Simulation summary

Q: What does HSE give for Si<sub>10</sub>N<sub>13</sub> in P-6?
A: The calculated min. direct gap is 5.37 eV.

Q: What does r2SCAN+rVV10 give for strontium hydroxyfluoride in P1?
A: The density is 4.19 g cm⁻³ and the cohesive energy is 4.82 eV per atom.

Task: estimate the HSE result for calcium metaborate in Ama2.
Answer: calculated E<sub>g</sub> 8.4 eV

As measured, NiP2 (C2/c) has a formation enthalpy of -129 kJ/mol (powder, thermochemical tables).
Task: estimate the GGA-PBE result for monoclinic nickel diphosphide.
Answer: heat of formation -0.4 eV per atom

Q: What does the Bethe-Salpeter equation (on r2SCAN's bands) give for cubic strontium magnesium molybdate?
A: The BSE binding energy of the lowest singlet exciton is 1.064 eV, the E(first bright exciton) − E(S<sub>1</sub>) is 713 meV, the total oscillator strength of the first bright excitonic transition is 1.91 per nm³ and the ΔE<sub>ST</sub> is 337.5 meV.

Task: estimate the r²SCAN result for ThVN3 in R3c.
Answer: atomic volume 12 Å³ per atom

Task: estimate the r²SCAN result for EuNiGe in Pnma.
Answer: density 7.47 g cm⁻³, energy relative to the most stable decomposition products 80 meV atom⁻¹, cohesive energy 4.12 eV per atom and DOS at E<sub>F</sub> 0.92 per eV per atom

Task: estimate the GGA-PBEsol result for zirconia in P4<sub>2</sub>/nmc (biaxially strained by +2% in the (001) plane).
Answer: lowest zone-centre optic mode frequency (negative when imaginary) 59.73 cm^-1

Task: estimate the GGA-PBEsol result for an AlB2-type scandium diboride(11-20) slab (film thickness 6.3 Å).
Answer: surface energy 3.3 J/m^2

In experiments on UB2O6 (C2/c), the formation enthalpy is -2543 kJ/mol (298.15 K, reaction calorimetry).
Task: estimate the HSE06+D3 result for uranyl metaborate in C2/c.
Answer: heat of formation -2.8 eV per atom

Task: estimate the GGA-PBEsol result for rock-salt sodium fluoride.
Answer: highest Γ-point phonon frequency of the simulation cell 271.6 cm^-1

Experimentally, unstrained ZnO (P63mc) has a band gap of 3.4 eV (0 K).
Task: estimate the HSE06@PBE result for zinc oxide (biaxially strained by +2.4% in the (0001) plane).
Answer: calculated E<sub>g</sub> 2.6 eV

Task: estimate the r2SCAN result for SnS doped to 10^19.62 cm⁻³ with sodium and grown at 600 °C with the anion chemical potential a fraction 1 of the way from the anion-poor to the anion-rich limit.
Answer: log10 hole carrier concentration (cm-3) 20.27, log10 of the compensating charge concentration in cm⁻³ 14.54 and dopant supersaturation -0.297 eV

Q: What does PBE+U give for LiFe<sub>4</sub>CrO<sub>8</sub> in C2/m?
A: The density is 4.60 g cm⁻³.

Q: What does MACE-MPA-0 (machine-learned potential) give for PtAgCu<sub>2</sub> in I-4m2 (remark: without LO-TO splitting)?
A: The top zone-centre optical mode is 192 cm^-1.

Task: estimate the GGA-PBEsol result for hafnium diphosphide in P6/mmm.
Answer: heat of formation -0.3 eV per atom

Task: estimate the r²SCAN result for LiSr<sub>2</sub>Ge<sub>6</sub> in Amm2.
Answer: calculated E<sub>g</sub> 0.0 eV

Task: estimate the r²SCAN result for Ti<sub>4</sub>NH<sub>3</sub> in Cmmm.
Answer: heat of formation -0.8 eV per atom

Q: What does DFT-LDA give for Li2RhAl in F-43m?
A: The density of electronic states g(E) within roughly 0.2 eV on either side of the Fermi level is 0.322 states/eV per atom and the average band velocity magnitude at E<sub>F</sub> is 7.940 10⁵ m/s.

Task: estimate the r²SCAN result for RaPoO<sub>3</sub> in R3c.
Answer: atomic volume 18 Å³ per atom

Task: estimate the r²SCAN result for ZnO2 in Pa-3.
Answer: Wigner coherence term as a fraction of the total lattice thermal conductivity at room temperature (r2SCAN, Boltzmann transport) 3 %, ratio of largest to smallest principal lattice thermal conductivity at room temperature from the phonon Boltzmann equation at the r²SCAN level 1.00, r2SCAN BTE phonon thermal conductivity κ<sub>ph</sub> in the direction of poorest heat conduction at room temperature 12.86 W m⁻¹ K⁻¹, mean fractional phonon linewidth ⟨Γ/ω⟩ at room temperature from r²SCAN 2.3 %, largest principal value of the r2SCAN BTE lattice thermal conductivity tensor at room temperature 12.86 W m⁻¹ K⁻¹ and phonon MFP at 50% of cumulative κ<sub>L</sub> at room temperature from the Boltzmann transport equation with r2SCAN 51.8 nm

Task: estimate the r²SCAN result for thallium tetrafluoroaluminate in I4/mcm.
Answer: heat of formation -3.3 eV per atom

Experimentally, CaSeO4 (phase not stated) has a formation enthalpy of -265.25 kcal/mol, or -1.9171 eV/atom (298 K).
Q: What does r²SCAN give for calcium selenate in I4<sub>1</sub>/a?
A: The heat of formation is -1.8 eV per atom.

Task: estimate the GGA-PBEsol result for ZrTi3N2 in Amm2.
Answer: speed of sound (longitudinal, polycrystalline) 8.074 km s⁻¹, transverse elastic wave velocity in the polycrystal 4.593 km s⁻¹ and θ<sub>D</sub> from the mean sound velocity 647.3 K